First-principles data

formula, symmetry, system, method, remark, result, lab value
monoclinic manganese chromium fluoride (MnCrF4), "P21/c, #14", -, r2SCAN+U and HSE06, -, highest polar longitudinal optical phonon frequency 589 1/cm, -
tetragonal perovskite HfO3Sr, -, Ni_Hf, r2SCAN with HSE06 band edges, "further charges may be stable; The perfect crystal gains by a distortion that a defect or a carrier set off in another calculation, so it is probably unstable at 0 K, and these numbers are for the undistorted form", no. of unpaired electrons for defect charge -3 1, -
WMoS4, Pmma, -, hybrid DFT (HSE06), -, calculated minimum direct band gap 2.00 eV; calculated SOC-corrected band gap 1.40 eV, "WMoS4 (alloy, P63/mmc): smallest direct gap 1.92 eV (80 K, reflectance), band gap 1.4 eV (photoluminescence at ambient conditions)"
rhombohedral Ca-Rh-Ga compound Ca4Rh9Ga5, "R-3m, #166", -, DFT (r2SCAN), -, volume-specific absorption cross-section σ_abs/V of a small sphere in H₂O (400–700 nm) 22 μm²/μm³; volume-specific absorption cross-section σ_abs/V of a small sphere in H₂O (700–1350 nm) 4.5 μm²/μm³, -
tetragonal V-Ir-Pt compound V3Ir2Pt, "P4/mmm, #123", -, DFT (r2SCAN), -, number of electrons in occupied 3d states per V atom 3.9; barycentre of the filled part of the V 3d band referenced to the Fermi energy -2.02 eV; number of electrons in occupied 5d states per Ir atom 7.9; barycentre of the filled part of the Ir 5d band referenced to the Fermi energy -3.59 eV; number of electrons in occupied 5d states per Pt atom 8.9; barycentre of the filled part of the Pt 5d band referenced to the Fermi energy -4.27 eV, -
orthorhombic Y-Co-In compound Y11Co4In9, "Cmmm, #65", -, DFT (r2SCAN), -, D(E_F) 0.49 per eV per atom, -
monoclinic AuS2Sb2, "P21/m, #11", -, r2SCAN+rVV10, -, reflection dip wavelength λ_dip 600 nm; reflectivity at the dip wavelength 38 %, -
CoGaV3Se8, R3m, -, DFT (r2SCAN), -, F_vib including zero-point energy at 50 K 33 meV/atom; F_vib including zero-point energy at 100 K 29 meV/atom; F_vib including zero-point energy at 200 K 11 meV/atom; F_vib including zero-point energy at 298 K -17 meV/atom; F_vib including zero-point energy at 600 K -147 meV/atom; F_vib including zero-point energy at 1000 K -379 meV/atom, -